Calculated properties

Compound	Space group	Functional	Result	lab value
HfRuCu4	F-43m, No. 216	PET-OMat-S (machine-learned potential)	modulus of rigidity (Hill average) 64.46 GPa; Hill-averaged Young's modulus 171.9 GPa; C11 273.7 GPa; C12 120.8 GPa; C44 57.52 GPa; VRH Poisson's ratio 0.333	-
MgZn2Ge3As6	C2, No. 5	SevenNet-0 (machine-learned potential)	modulus of rigidity (Hill average) 16.22 GPa; Hill-averaged Young's modulus 44.37 GPa; VRH Poisson's ratio 0.367; longitudinal wave velocity of the polycrystalline aggregate 4.061 km s⁻¹; transverse wave speed cT in a polycrystalline solid 1.859 km s⁻¹; Debye temperature from elastic constants 215.5 K	-
B5N4P	I-4m2, No. 119	PET-OMAD-S (machine-learned potential)	modulus of rigidity (Hill average) 284.2 GPa; Hill-averaged Young's modulus 648.8 GPa; C11 626.8 GPa; C12 61.25 GPa; C13 181.3 GPa; C33 626.0 GPa	-
Hf3AgAu2Zn6	Immm, No. 71	PET-OMat-S (machine-learned potential)	modulus of rigidity (Hill average) 31.16 GPa; Hill-averaged Young's modulus 85.56 GPa; frequency of the highest optical mode at Γ in the computed cell 192.6 cm-1; mixing energy relative to HfAgZn2 and HfAuZn2 in the Fm-3m structure -0.132 meV per atom; VRH Poisson's ratio 0.373; longitudinal wave velocity of the polycrystalline aggregate 3.606 km s⁻¹	-
LuScGe2O7	C2, No. 5	r²SCAN	modulus of rigidity (Hill average) 52.55 GPa; Hill-averaged Young's modulus 140.5 GPa; VRH Poisson's ratio 0.337; longitudinal wave velocity of the polycrystalline aggregate 6.211 km s⁻¹; transverse wave speed cT in a polycrystalline solid 3.081 km s⁻¹	-
Zr3Mn3Co3Si2Ge	Imm2, No. 44	MACE-MPA-0 (machine-learned potential)	modulus of rigidity (Hill average) 66.62 GPa; Hill-averaged Young's modulus 175.4 GPa; frequency of the highest optical mode at Γ in the computed cell 318.5 cm-1; mixing energy relative to ZrMnCoGe and ZrMnCoSi in the F-43m structure 2.745 meV per atom; VRH Poisson's ratio 0.317; longitudinal wave velocity of the polycrystalline aggregate 5.763 km s⁻¹	-
TiRhZn	P-3m1, No. 164	MACE-MPA-0 (machine-learned potential)	modulus of rigidity (Hill average) 38.52 GPa; Hill-averaged Young's modulus 106.7 GPa; C11 253.8 GPa; C12 113.3 GPa; C13 107.9 GPa; C33 225.4 GPa	-
BeZn4Se4Te	Cm, No. 8	PET-OMAD-S (machine-learned potential)	modulus of rigidity (Hill average) 29.81 GPa; Hill-averaged Young's modulus 76.91 GPa; VRH Poisson's ratio 0.290; longitudinal wave velocity of the polycrystalline aggregate 4.344 km s⁻¹; transverse wave speed cT in a polycrystalline solid 2.362 km s⁻¹; Debye temperature from elastic constants 279.2 K	-
YbHCl	P4/nmm, No. 129	HSE06	modulus of rigidity (Hill average) 26.36 GPa; Hill-averaged Young's modulus 65.38 GPa; C11 93.03 GPa; C12 23.52 GPa; C13 32.64 GPa; C33 40.89 GPa	-
Cd2ZnSe2Te	I-4m2	PBEsol	modulus of rigidity (Hill average) 17.45 GPa; Hill-averaged Young's modulus 47.04 GPa; C11 80.12 GPa; C12 29.91 GPa; C13 44.64 GPa	-
TaV2C	Cmcm, No. 63	MACE-MPA-0 (machine-learned potential)	modulus of rigidity (Hill average) 80.57 GPa; Hill-averaged Young's modulus 215.3 GPa; VRH Poisson's ratio 0.336; longitudinal wave velocity of the polycrystalline aggregate 5.657 km s⁻¹; transverse wave speed cT in a polycrystalline solid 2.809 km s⁻¹; Debye temperature from elastic constants 410.1 K	-
barium molybdate	P2_1/m, No. 11	PET-MAD-S 1.6 (machine-learned potential)	modulus of rigidity (Hill average) 15.86 GPa; Hill-averaged Young's modulus 42.04 GPa; VRH Poisson's ratio 0.326; longitudinal wave velocity of the polycrystalline aggregate 3.582 km s⁻¹; transverse wave speed cT in a polycrystalline solid 1.822 km s⁻¹; Debye temperature from elastic constants 235.4 K	BaMoO4 (I41/a): Debye temperature = 295 K (calorimetric, relaxation calorimetry at very low temperatures)